At the r2SCAN meta-GGA level, monoclinic Au2CeGe2 in #12 shows a size of the spin moment per cerium atom with spin-orbit interaction included of 1.03 Bohr magnetons. According to r2SCAN+rVV10, trigonal PaTlNaCl6 in #163 has a Cl 3p orbital occupancy per atom of 5.4 and a Cl 3p-band center vs. VBM (occupied states) of -4.06 eV. At the GW (G0W0 from r2SCAN) level, monoclinic Zn2Hg3STe4 in #8 shows a computed smallest direct gap of 0.587 eV. Experimentally, Cr2S3 (phase not stated) has a thermal conductivity of 2.43 W/(m K). At the r2SCAN meta-GGA level, monoclinic dichromium trisulfide (Cr2S3) in #11 (absolute temperature 300 K) shows an a-axis lattice thermal conductivity of 8.6 W/mK, a b-axis lattice thermal conductivity of 20 W/mK and a κ_L,c of 8.4 W/mK. At the r2SCAN meta-GGA level, hexagonal PtTc3 in #194 shows an average Bader charge of Tc of 0.33 e and an average Bader charge of Pt of -0.99 e. According to r2SCAN+rVV10, orthorhombic Bi4PtPdBa2 in #38 has a width of the photon-energy range with hyperbolic dispersion of 0.00 eV and a mean imaginary dielectric constant ε₂ due to interband transitions at wavelengths of 800 to 2500 nm of 27. Measurements on Ca12Al14O33 (I-43d) find a band gap of 6.5 eV (undoped insulator, to cage conduction band) and a band gap of 7.0 eV (stoichiometric insulating C12A7, approximate). According to HSE06 hybrid DFT, tetragonal dodecacalcium hepta-aluminate (Ca12Al14O33) in #82 has a computed minimum direct band gap of 3.17 eV and a computed SOC-corrected band gap of 3.16 eV. When ZnSnAs2 (I-42d) is measured, the formation enthalpy is -58.6 kJ/mol. When ZnSnAs2 (chalcopyrite, I-42d) is measured, the density is 5.53 g/cm³ (pycnometric). According to r2SCAN+rVV10, tetragonal zinc tin diarsenide (ZnSnAs2) in #115 has an energy above the hull (EAH) of 0.0 meV atom⁻¹, a cohesive energy of the solid of 3.06 eV/atom, a ρ_calc of 5.56 g/cc and a SOC-corrected formation energy of -0.244 eV/atom. According to HSE06 hybrid DFT, tetragonal GaMnCu2Se4 in #121 has a computed E_g (one spin channel) of 2.38 eV. At the r2SCAN+SOC level, rhombohedral AgLaSeTe in #166 shows a directionally averaged hole effective mass (harmonic mean) of 0.546 m0. At the r2SCAN+U shifted to the HSE06 gap level, orthorhombic CoCeLi2F8 in #65 shows a computed blueshift of the absorption onset from the bandgap of 0.60 eV, a direct absorption edge (α = 10 μm⁻¹) of 2.35 eV, a 589 nm absorption coefficient due to k-conserving transitions of 0.00 per μm and an ideal solar conversion efficiency of a 0.5 micron thick PV cell without phonon-assisted absorption of 11.8 %. At the r2SCAN meta-GGA level, orthorhombic MgBaO2 in #63 shows an average phonon frequency of the Ba atoms of 104 cm^-1, an average phonon frequency of the Mg atoms of 365 cm^-1 and an average phonon frequency of the O atoms of 347 cm^-1. At the the Boltzmann equation for a metal (on r2SCAN's electron-phonon coupling, with PBEsol's spin-orbit correction) level, 1T-TiTe2 in P-3m1 shows an electron transport relaxation time τ_tr at 300 K (Drude model, r2SCAN, incl. any SOC correction) of 10.0 fs, an electrical resistivity anisotropy ratio (max/min) of 9.86 and a ρ_el-ph (T = 300 K, lowest-resistivity direction) of 67.79 μΩ·cm. At the PBE0 level, monoclinic Ti3Ca2O8 in #12 shows a computed minimum direct band gap of 5.46 eV, a ρ_calc of 3.67 g/cc and a formation energy with respect to competing phases of -4 meV atom⁻¹. At the HSE12s level, hexagonal SnInMg6 in #187 shows a computed E_gap of 0.0 eV. At the r2SCAN+rVV10 level, triclinic C12H17NO3S in #2 shows a B/G ratio of 1.90, a longitudinal wave speed c_L of 3.88 km s⁻¹, a transverse wave speed c_T of 2.16 km s⁻¹, a v_m of 2.40 km s⁻¹, a Debye temp. of 346 K and a minimum lattice thermal conductivity of 1.1 W/mK. According to r2SCAN+U, monoclinic Au2MnF8 in #14 has a formation enthalpy of -1.7 eV/atom. At the r2SCAN+rVV10 level, orthorhombic SnBa2Sb2 in #36 shows a B/G ratio of 1.93, a longitudinal wave speed c_L of 3.10 km s⁻¹, a transverse wave speed c_T of 1.72 km s⁻¹, a v_m of 1.91 km s⁻¹, a Debye temp. of 170 K and a minimum lattice thermal conductivity of 0.32 W/mK. At the r2SCAN+rVV10 level, amorphous 40.7In2O3–22Al2O3–37.4SnO2 (mol%) (remark: a learned potential made the glass; this method failed its lab check; its conductivities tend to be low) shows a vibrational thermal conductivity at 100 K in the Allen–Feldman model of 0.411 W/mK, a vibrational thermal conductivity at 150 K in the Allen–Feldman model of 0.553 W/mK, a vibrational thermal conductivity at 200 K in the Allen–Feldman model of 0.655 W/mK, a vibrational thermal conductivity at 250 K in the Allen–Feldman model of 0.728 W/mK, a vibrational thermal conductivity at 400 K in the Allen–Feldman model of 0.843 W/mK and a vibrational thermal conductivity at 500 K in the Allen–Feldman model of 0.878 W/mK. According to r2SCAN+rVV10 with HSE06 band edges, P63/mmc V2AlC(0001) on Cmcm Ta3N5(110) (remark: this method failed a lab check: a barrier's change between two metals on one substrate) has an n-type barrier height of 0.325 eV and a p-type barrier height of 1.91 eV. According to HSE06 hybrid DFT, the V_F defect in burpalite (ZrCaNa2Si2O7F2) (4e Wyckoff site, (x, y, z) = (0.13, 0.61, 0.52)) has a (+/0) charge transition level above the VBM of 5.42 eV, a (+/0) charge transition level below the CBM of 1.31 eV, a (0/-) charge transition level above the VBM of 6.71 eV and a (0/-) charge transition level below the CBM of 0.03 eV. According to r2SCAN meta-GGA, tetragonal AgIr5 in #123 has a unit cell dimension a of 2.727 Å, a lattice constant c of 11.87 Å, a ρ_calc of 20.11 g/cc, a mean nearest-neighbor separation of 2.680 Å and an average distance d_avg from Ag to the 12 nearest atoms of 2.842 Å. According to r2SCAN meta-GGA, tetragonal SnNi2Zr2 in #136 has a relative change in cell parameter a (%) for a relative volume change of 1% of 0.32 and a percent change in lattice parameter c per 1% change in volume of 0.36. Measurements on unstrained InBO3 (R-3c) find a band gap of 5.4 eV (powder). According to HSE06@PBE, calcite-type indium orthoborate in #167 (+1% uniaxial strain parallel to [1-100]) has a computed E_gap of 4.6 eV. According to r2SCAN+D3, amorphous Sb22Ge18S60 (remark: a learned potential made the glass) has a computed energy gap excluding band tails of 2.076 eV. According to r2SCAN meta-GGA, cubic Zn4P6ON12 in #217 has a specific isochoric heat capacity c_v at T = 298 K of 0.535 kJ/(kg K). At the DFT (PBEsol) level, orthorhombic CrTi3CN in #38 (magnetic ordering: 120° spiral) shows a mean density of states in a window of roughly ±0.4 eV centred on E_F of 0.594 states/eV per atom, a largest single-site spin moment (m_max) of 0.398 Bohr magnetons and a magnetic energy difference ΔE vs. the FM-start calculation of -1.660 meV per Cr atom. At the r2SCAN meta-GGA level, La2Ni2Ge3 in Cmcm shows an absorption cross section per particle volume (C_abs/V) for a small sphere immersed in water, 400 to 700 nm of 14 μm²/μm³ and an absorption cross section per particle volume (C_abs/V) for a small sphere immersed in water, 700 to 1350 nm of 5.2 μm²/μm³. At the r2SCAN+rVV10 level, tetragonal Ga2Ba4Te2S5 in #127 (absolute temperature 600 K) shows a cutoff frequency for 50% of the phonon heat transport of 33 cm^-1 and a cutoff frequency for 90% of the phonon heat transport of 74 cm^-1. At the r2SCAN+rVV10 level, Sn2Se3 in R-3m (remark: without LO-TO splitting) shows a highest-frequency Γ mode without LO–TO splitting of 245 cm^-1. According to r2SCAN meta-GGA, triclinic Al2ZnSeS3 in #1 has a largest linear electro-optic coefficient of 2.11 pm/V, a largest EO figure of merit n³r of 23.2 pm/V and a maximum electro-optic figure of merit n³r/ε (ε along the field) of 2.98 pm/V. According to r2SCAN with HSE06 band edges, the N_O defect in rhombohedral TlKO2 in #166 has a zero-phonon energy for hole capture at a centre of charge -1 of 1.52 eV, a lattice relaxation energy for hole capture by the -1 charge state of 0.60 eV, a mean phonon energy ħω for hole capture at q = -1 of 39 meV, a lower limit of the Huang-Rhys parameter for hole capture at q = -1 of 15.2, a classical barrier for nonradiative hole capture in charge state -1 of 0.36 eV and a vertical emission energy for radiative hole capture by the -1 state of 0.92 eV.